Compound  Symmetry  Case  Method  Remark  Result  lab value
In2GaP3  I-4m2  -  PET-OMAD-S (machine-learned potential)  -  elastic constant C44 44.74 GPa; Poisson's ratio (Hill average) 0.287; Vickers hardness (empirical estimate) 5.165 GPa; longitudinal speed of sound in a polycrystal 4.988 km/s; transverse speed of sound in a polycrystal 2.725 km/s; elastic Debye temperature 315.6 K  -
CrTcAl2  Fm-3m  -  DFT-r2SCAN  -  formation energy -0.32 eV per atom  -
GdPdGa2  Cmcm  -  DFT-r2SCAN  -  volume 18.6 Å³ per atom  -
kotulskite (PdTe)  P63/mmc  -  DFT-PBEsol  -  resistivity at 300 K 21.6 μΩ cm  resistivity 61.7 μΩ cm (NiAs-type hexagonal, single crystal, 300 K, four-probe resistivity)
layered LiCoO2  R-3m  -  DFT-r2SCAN  -  bulk modulus 164 GPa  bulk modulus 149 GPa (powder, high-pressure X-ray diffraction)
SrMgPd  P4/nmm  -  DFT-r2SCAN  -  share of sunlight that a flat surface absorbs 32 %; plasmonic quality −ε1/ε2 at 800 nm 1.09; reflectance at 800 nm 76 %; transmittance of daylight through a film 10 nm thick 46 %; contrast of the reflectance between polarisations at 800 nm 2 points; ratio of the second-greatest to the greatest of the three principal plasma energies 1  -
defect chalcopyrite CdGa2S4  I-4  3 GPa  PET-OMAD-S (machine-learned potential)  without LO-TO splitting  highest zone-center phonon frequency 379 cm⁻¹  CdGa2S4 (I-4) at ambient pressure: highest zone-centre phonon 363 cm⁻¹ (single crystal, room-temperature Raman)
WPd2Pt2  R-3m  -  DFT-r2SCAN  -  volume 15.3 Å³ per atom  -
2H-WSe2  P6_3/mmc  -  DFT-r2SCAN  -  electronic permittivity 11.73  -
L12 ScAl3  Pm-3m  +1.6% (111) biaxial strain  DFT-PBEsol  -  resistivity from phonons at 300 K (in the basal plane) 7.580 μΩ cm; resistivity from phonons at 300 K (along c) 7.330 μΩ cm; electron-phonon coupling constant λ 0.225; electrons' mean free path at 300 K 19.07 nm  -
NaIO3  Pnma  -  r2SCAN+rVV10  -  formation energy -1.01 eV per atom  formation enthalpy -481.8 kJ/mol, or -0.9987 eV/atom (298.15 K, National Bureau of Standards evaluation of thermochemical measurements)
BaAgSn  P-6m2  -  DFT-r2SCAN  -  formation energy -0.54 eV per atom  -
AlCrSbO6  P4_2nm  double counting: following, kelvin: 600  PBEsol+DMFT at 600 K, paramagnetic  -  gap of the paramagnet by DMFT 0.4 eV; paramagnet's largest lasting local moment along one axis by DMFT 2.0 μB; largest instantaneous local moment along one axis by DMFT 2.33 μB  -
Na2S  C2/c  -  DFT-r2SCAN  -  density 1.89 g/cm³; energy above competing phases 92 meV/atom; cohesive energy 2.88 eV/atom  Na2S (C1, Fm-3m): density 1.856 g/cm³; Na2S (Fm-3m): cohesive energy 2.94 eV per atom (heats of formation)
La6CoBi2  P2_1/c  -  DFT-r2SCAN  -  density 7.08 g/cm³; cohesive energy 4.25 eV/atom; states at Fermi level 0.781 per eV per atom  -
Ge5Si3  R3m  +2.25% uniaxial strain along [0001]  B3PW91  -  calculated smallest direct gap 1.822 eV  -